Computed values

[r2SCAN+rVV10 shifted to the HSE06 gap] Na2PdIBr6 [P1]: refractive index at 589 nm (at 29° from b) = 2.81, refractive index at 589 nm (at 26° from a) = 2.47, refractive index at 589 nm (at 32° from c) = 3.24
[r2SCAN+U] perovskite ScVO3: mean on site force constant (Sc) = 214 N/m, mean on site force constant (V) = 332 N/m, mean on site force constant (O) = 202 N/m
[r2SCAN] half-Heusler HfRhAs (remark: signs depend on the cell's orientation): piezoelectric stress coefficient (e14) = 0.27 C/m²
[vdW-DF-cx] C5H7N11O6 [P-1], under 2 GPa pressure (remark: doubtful): hole mass (harmonic mean over directions) = 8.583 m_e
[r2SCAN] NaHP2O6 [C2/c]: electrons per atom (filled shells, H 1s) = 0.4, band centre from the valence band top (filled shells, H 1s) = -7.80 eV, electrons per atom (filled shells, P 3p) = 1.2, band centre from the valence band top (filled shells, P 3p) = -5.47 eV, electrons per atom (filled shells, O 2p) = 5.0, band centre from the valence band top (filled shells, O 2p) = -2.70 eV
[SevenNet-0 (machine-learned potential)] Rb2NaRuF6 [Fm-3m], neutral F self-interstitial, 30 atoms per supercell, pure elements as reference: formation energy = -1.99 eV
[r2SCAN] La2Ir3Ge5 [Ibam]: interband ε2 (3 eV) = 13, interband ε2 (5 eV) = 11
[PBEsol] Y5Hf3N8 [R-3m]: density = 8.72 g/cm³, energy above competing phases = 4 meV/atom, states at Fermi level = 0.21 per eV per atom
[HSE06] GeP2S6 [R3]: calculated layer band gap = 2.00 eV
[r2SCAN] HfZr2Ru3 [P-3m1]: formation energy = -0.77 eV/atom
[r2SCAN+SOC] Bi2MgSe4 [R-3m], p-type conduction (remark: The undoped crystal's own electrons and holes change the coefficient by 10 μV/K or more up to 10¹⁸ per cm³ at 600 K and up to 10¹⁹ at 900 K, and the second set's often at heavier doping and lower temperature too. Those values, of which some even have their sign reversed, hang on the gap, and on giving electrons and holes the same relaxation time. r2SCAN usually makes a gap too narrow. HSE06 gives these bands a gap of 0.51 eV): Seebeck coefficient at 900 K (doping 1e+18 per cm³) = -56 μV/K, Seebeck coefficient at 900 K (doping 1e+19 per cm³) = 252 μV/K, Seebeck coefficient at 900 K (doping 1e+20 per cm³) = 193 μV/K
[BEEF-vdW] HfTi3Bi2P2 (11-20) [P3m1], thickness t = 3.7 Å: work function = 4.69 eV
[r2SCAN+rVV10] TcCl2F2 [Immm]: energy above hull = 63 meV/atom, cohesive energy = 3.86 eV/atom, density = 3.97 g/cm³
[r2SCAN] Th3NpN6 [R-3]: distance to the next valence band of its spin = 0.07 eV, distance to the valence top of the other spin = 0.03 eV
[r2SCAN+U+rVV10] NiO2 [P63/mmc]: quadrupole coupling size (O) = 2.47 MHz, highest NQR line (O) = 0.742 MHz
[r2SCAN] AgAu2Zn5 [I4/mmm]: interband ε2 (0.5 eV) = 73, interband ε2 (0.75 eV) = 46, interband ε2 (1 eV) = 37, interband ε2 (1.25 eV) = 21, interband ε2 (1.5 eV) = 15, interband ε2 (2 eV) = 16
[r2SCAN+rVV10 and r2SCAN] Sr2MgBiP [Cmc21] (remark: signs depend on the cell's orientation): piezoelectric stress coefficient (e15) = -0.15 C/m², piezoelectric stress coefficient (e24) = -0.29 C/m², piezoelectric stress coefficient (e31) = 0.02 C/m², piezoelectric stress coefficient (e32) = -0.39 C/m², piezoelectric stress coefficient (e33) = 0.56 C/m²
[r2SCAN] V2MnFe [P4/mmm]: magnetisation = 0.22 T, spin polarisation at Fermi level = 50 %
[HSE06] NaCoPu2N4 [Cmcm]: calculated least direct gap = 0.27 eV
[HSE06] C20H18S2 [Cmc21]: calculated least direct gap = 4.20 eV, calculated band gap with spin-orbit coupling = 4.18 eV
[r2SCAN] Sc3PdAl3Si2 [P-62m]: absorption of a small sphere in water (400 to 700 nm) = 12 μm²/μm³, absorption of a small sphere in water (700 to 1350 nm) = 4.5 μm²/μm³
[r2SCAN+rVV10] NaOsH2Br8 [C2/m]: field gradient Vzz (Na) = -0.31 ×10²¹ V/m², quadrupole coupling size (Na) = 0.782 MHz, highest NQR line (Na) = 0.391 MHz, field gradient Vzz (H) = 1.60 ×10²¹ V/m², field gradient's asymmetry (H) = 0.04
[PET-OMat-S+D3(BJ) (machine-learned potential)] Sc2CS [I-42d] (remark: doubtful: the cell is unstable against strain in DFT): elastic constant C11 = 243.8 GPa, elastic constant C12 = 82.18 GPa, elastic constant C13 = 55.28 GPa, elastic constant C33 = 73.76 GPa, elastic constant C44 = 20.82 GPa
[rVV10] C4N5S3 [P-1], at 6 GPa: volume = 11.4 Å³/atom [experimental value: C4N5S3 (P-1) at ambient pressure: volume = 13.91 Å³/atom (293 K, diffraction)]